Simulation summary

rhombohedral HfZrC [R3m, rhombohedral] (cell parameters taken from HfTiC) was studied in DFT-PBEsol, where its density of states within about 0.2 eV of the Fermi energy equals 0.361 states/eV per atom, its average band velocity magnitude at EF equals 4.832 10⁵ m/s, its directionally averaged bare plasma frequency equals 4.180 eV, its intraband plasma energy for polarisation parallel to the basal plane equals 4.377 eV, its intraband plasma energy for polarisation parallel to the c axis equals 3.757 eV and its ⟨ρλ⟩ (orientational average) equals 14.76 10⁻¹⁶ Ω m². When unstrained Na (Im-3m) is measured, the plasma energy is 5.91 eV (from optical plasma edge, core polarisation neglected). bcc sodium (+1% (110) biaxial strain) was studied in rVV10, where its density of states within about 0.2 eV of the Fermi energy equals 0.444 states/eV per atom, its average band velocity magnitude at EF equals 10.90 10⁵ m/s, its directionally averaged bare plasma frequency equals 6.151 eV and its ⟨ρλ⟩ (orientational average) equals 13.64 10⁻¹⁶ Ω m². hcp Mg [P63/mmc] was studied in LAK, where its density of states within about 0.2 eV of the Fermi energy equals 0.315 states/eV per atom and its average band velocity magnitude at EF equals 10.51 10⁵ m/s. Within LAK, SnAl2C2 [P-3m1] is found to have a density of states within about 0.2 eV of the Fermi energy of 0.229 states/eV per atom. Within DFT-PBE, L12 Pt₃Sn [Pm3̄m, cubic] (-2.25% (110) biaxial strain) is found to have a density of states within about 0.2 eV of the Fermi energy of 0.300 states/eV per atom, an average band velocity magnitude at EF of 3.189 10⁵ m/s, an energy relative to the unstrained structure of 13.39 meV per atom and a mean in-plane stress σ∥ (positive = tensile) of -5.449 GPa. In the lab, unstrained TiSi2 (Fddd) shows a plasma energy of 4.2 eV (Drude fit to optical constants). C54 titanium disilicide [Fddd, orthorhombic] (+1.5% uniaxial deformation along [010]) was studied in DFT-r2SCAN, where its density of states within about 0.2 eV of the Fermi energy equals 0.346 states/eV per atom, its directionally averaged bare plasma frequency equals 5.324 eV, its ⟨ρλ⟩ (orientational average) equals 11.93 10⁻¹⁶ Ω m², its energy relative to the unstrained structure equals 3.014 meV per atom and its uniaxial tensile stress (negative in compression) equals 4.578 GPa. Within DFT-r2SCAN, hexagonal CaPt₅ [P6/mmm, hexagonal] is found to have a density of states within about 0.2 eV of the Fermi energy of 0.572 states/eV per atom, a directionally averaged bare plasma frequency of 5.072 eV, an intraband plasma energy for polarisation parallel to the basal plane of 4.678 eV, an intraband plasma energy for polarisation parallel to the c axis of 5.779 eV, a ⟨ρλ⟩ (orientational average) of 11.91 10⁻¹⁶ Ω m² and a ρ0λ within the basal plane of 14.77 10⁻¹⁶ Ω m². Within MS2, tetragonal dysprosium oxytelluride [I4/mmm, tetragonal] is found to have a density of states within about 0.2 eV of the Fermi energy of 0.810 states/eV per atom, a spin polarisation in the vicinity of the Fermi level of -71.22 % and a highest spin moment of any atom of 4.738 Bohr magnetons. Within DFT-r2SCAN, A15 Nb₃Sb (-3.6% uniaxial deformation along [001], cell otherwise fixed) (remark: doubtful) is found to have a density of states within about 0.2 eV of the Fermi energy of 0.420 states/eV per atom. Within DFT-PBEsol, hexagonal niobium monocarbide [P6̄m2, hexagonal] (cell parameters taken from MoC) is found to have a density of states within about 0.2 eV of the Fermi energy of 0.670 states/eV per atom, an average band velocity magnitude at EF of 4.372 10⁵ m/s, a directionally averaged bare plasma frequency of 6.142 eV, an intraband plasma energy for polarisation parallel to the basal plane of 6.088 eV, an intraband plasma energy for polarisation parallel to the c axis of 6.248 eV and a ⟨ρλ⟩ (orientational average) of 6.515 10⁻¹⁶ Ω m². B2 TiRu [Pm-3m] was studied in optB88-vdW, where its density of states within about 0.2 eV of the Fermi energy equals 0.269 states/eV per atom and its average band velocity magnitude at EF equals 7.070 10⁵ m/s. hexagonal close-packed lanthanum (under an applied pressure of 2 GPa) was studied in r2SCAN+SOC, where its density of states within about 0.2 eV of the Fermi energy equals 1.659 states/eV per atom. Within revPBE, orthorhombic WTaC₂ [Pmm2, orthorhombic] is found to have a density of states within about 0.2 eV of the Fermi energy of 0.608 states/eV per atom and an average band velocity magnitude at EF of 3.674 10⁵ m/s. Within PBEsol+SOC, cubic aluminum [Fm3̄m, cubic] is found to have a density of states within about 0.2 eV of the Fermi energy of 0.385 states/eV per atom and an average band velocity magnitude at EF of 15.02 10⁵ m/s. Within rSCAN, CuZr [Pm-3m] (+3% biaxial strain in the (111) plane) is found to have a density of states within about 0.2 eV of the Fermi energy of 1.449 states/eV per atom, an average band velocity magnitude at EF of 2.758 10⁵ m/s and a highest spin moment of any atom of 0.000 Bohr magnetons. Within DFT-PBE, hcp hafnium (under an applied pressure of 4.5 GPa) is found to have a density of states within about 0.2 eV of the Fermi energy of 0.770 states/eV per atom and an average band velocity magnitude at EF of 3.698 10⁵ m/s.